DFT results

We ran LDA on S1 Sb2 Zn1 (space group No. 160) and found that its theoretical energy gap is 0.2 eV. We ran HSE06 on orthorhombic LiInSe$_2$ and found that its theoretical energy gap is 2.7 eV. As measured, it has a band gap of 2.86 eV. When Ag3 C6 Li1 Na2 (space group No. 155) is calculated with vdW-DF2, the theoretical energy gap is 2.3 eV. When Pr$_2$(C$_2$O$_4$)$_3$·6H$_2$O (space group No. 14) is calculated with HSE06 (remark: 4f levels left out), the theoretical energy gap is 5.3 eV. We ran HSE06 on K2 O5 Si2 (space group No. 9) and found that its theoretical energy gap is 6.2 eV. When Bi3 Hg4 Rb1 (space group No. 123) is calculated with HSE03, the theoretical energy gap is 0.0 eV. We ran GGA-PBEsol on Ag1 Cl3 Mg1 (space group No. 148) and found that its theoretical energy gap is 2.9 eV. When La1 O8 Rb3 Sb2 (space group No. 164) is calculated with HSE06, the theoretical energy gap is 4.6 eV. We ran HSE06 on K$_2$CoCr$_4$O$_{14}$·2H$_2$O (space group No. 2) and found that its theoretical energy gap is 3.0 eV. When C2 Mo2 N3 Ti3 (space group No. 160) (pressure: 12 GPa) is calculated with LDA, the theoretical energy gap is 0.0 eV. We ran HSE06 on Al3 As1 Ga1 P3 (space group No. 38) and found that its theoretical energy gap is 1.9 eV. When B1 ScN (+4.5% strain along [111], no Poisson relaxation) is calculated with r²SCAN, the theoretical energy gap is 0.3 eV. Experiment gives unstrained ScN (Fm-3m) a band gap of 0.9 eV. When BiTi2TaO8 (space group C2/m) is calculated with HSE06, the theoretical energy gap is 3.4 eV. When SrGe(BO3)2 (space group R-3) is calculated with r²SCAN, the theoretical energy gap is 5.3 eV. We ran MS2 on Ba1 P1 Rb1 (space group No. 216) and found that its theoretical energy gap is 1.3 eV. When zinc-blende SiGe (space group F-43m) (+2.4% uniaxial strain along [001]) is calculated with LDA, the theoretical energy gap is 0.3 eV. In the lab, Si0.5Ge0.5 (alloy, amorphous) shows an optical gap of 1.43 eV (film, hydrogenated a-Si,Ge:H, about 50 at.% Ge, magnetron sputtered, Tauc plot). We ran HISS on Ba1 Ge1 Zn1 (space group No. 194) and found that its theoretical energy gap is 0.0 eV. We ran HSE06 on Ca1 Gd1 Li1 Se3 (space group No. 12) and found that its theoretical energy gap is 1.9 eV. We ran HSE06 on Cd1 Se5 Zn4 (space group No. 119) and found that its theoretical energy gap is 2.2 eV. In experiments on Cd0.2Zn0.8Se (alloy, zincblende, F-43m), the band gap is 2.37 eV (film, 300 K, spectroscopic ellipsometry). We ran HSE06 on Pu1 S4 Tl4 (space group No. 12) and found that its theoretical energy gap is 0.9 eV. We ran r²SCAN on B2 Ca1 O6 Pb2 (space group No. 12) and found that its theoretical energy gap is 2.7 eV. We ran GW (G0W0@HSE06) on Al1 B1 N2 (space group No. 7) (under uniaxial strain of +1.5% in the [001] direction) and found that its theoretical energy gap is 4.4 eV. When Ag3 Ca1 F6 (space group No. 65) is calculated with HSE06, the theoretical energy gap is 1.5 eV. We ran r²SCAN on Sr2NiMoO6 (space group I4/m) and found that its theoretical energy gap is 2.0 eV. As measured, Sr2NiMoO6 (I4/m) has a band gap of 2.1 eV (nanostructure, optical absorption). When Ga1 Mg1 Y1 Zn2 (space group No. 119) is calculated with HSE06, the theoretical energy gap is 0.0 eV. We ran r²SCAN on LuP3O9 (space group Cc) and found that its theoretical energy gap is 6.3 eV. When Ag2 Hf2 Sc1 Y1 (space group No. 2) is calculated with HSEsol, the theoretical energy gap is 0.0 eV. We ran r²SCAN on Au5 Cu2 Ga2 (space group No. 12) and found that its theoretical energy gap is 0.0 eV. We ran HSE06 on Cr1 Li4 O6 Si1 (space group No. 5) and found that its theoretical energy gap is 2.4 eV. We ran r2SCAN+rVV10 on K1 Te2 Tm1 (space group No. 166) (remark: 4f levels left out) and found that its theoretical energy gap is 1.6 eV. When As1 Ga2 P1 (space group No. 29) (superlattice period 2 + 2) is calculated with r2SCAN+rVV10, the theoretical energy gap is 1.4 eV. Experimentally, GaP0.5As0.5 (alloy, F-43m) has a band gap of 2.05 eV. We ran HSE06 on C$_{14}$H$_{11}$Br$_2$N$_3$O$_2$ (space group No. 2) and found that its theoretical energy gap is 3.5 eV.